{"compound": "CsSc(SH)4", "space_group": "C2/m", "method": "HSE", "computed band gap [eV]": 2.8}
{"compound": "AuGaPAs", "space_group": "P3m1", "method": "HSE03", "computed band gap [eV]": 0.0}
{"compound": "CaGeMoO6", "space_group": "P312", "system": "on the lattice of SrGeMoO6", "method": "HSE03", "computed band gap [eV]": 2.9}
{"compound": "αII-vanadyl phosphate", "method": "GGA-PBEsol", "computed band gap [eV]": 2.0}
{"compound": "lithium perchlorate", "space_group": "Pnma", "method": "HSE", "computed band gap [eV]": 8.4}
{"compound": "LiYI4", "space_group": "P2/m", "method": "r2SCAN+rVV10", "computed band gap [eV]": 2.4}
{"compound": "NaNiAsH", "space_group": "P-6m2", "method": "r²SCAN", "computed band gap [eV]": 0.0}
{"compound": "silver metaphosphate", "space_group": "R32", "method": "GGA-PBE", "computed band gap [eV]": 3.3}
{"compound": "AgHgSbSe2S", "space_group": "Cmc2_1", "method": "HSE", "computed band gap [eV]": 1.4}
{"compound": "post-aragonite SrCO3", "space_group": "Pmmn", "method": "HSE", "computed band gap [eV]": 6.6}
{"compound": "CuIn4AuSn4", "space_group": "C2", "system": "+1.5% biaxial strain parallel to (001)", "method": "SCAN", "computed band gap [eV]": 0.0}
{"compound": "2H-tungsten diselenide", "system": "+3% biaxial strain parallel to (0001)", "method": "GW (G0W0@PBE)", "remark": "doubtful", "computed band gap [eV]": 1.3, "lab value": "WSe2 (P63/mmc): band gap = 1.2 eV (n-type)"}
{"compound": "HgIn", "space_group": "R-3m", "system": "+2.4% biaxial strain parallel to (0001)", "method": "LDA (VWN)", "computed band gap [eV]": 0.0, "lab value": "unstrained HgIn (R-3m): band gap = 0 eV (a metal, no gap)"}
{"compound": "RuPo2", "space_group": "P31m", "method": "r2SCAN+rVV10", "computed band gap [eV]": 0.0}
{"compound": "KSbTe2", "space_group": "C2/c", "method": "HSE", "computed band gap [eV]": 1.4}
{"compound": "SnGe2Te3", "space_group": "P3m1", "method": "HSE", "computed band gap [eV]": 0.7}